Laboratory data

EuAgAs (P63/mmc, 6 atoms per cell) by measurement -> conventional cell volume 143 Å³
KTaO3 (cubic, Pm-3m, Z = 1) by measurement -> conventional cell volume 63 Å³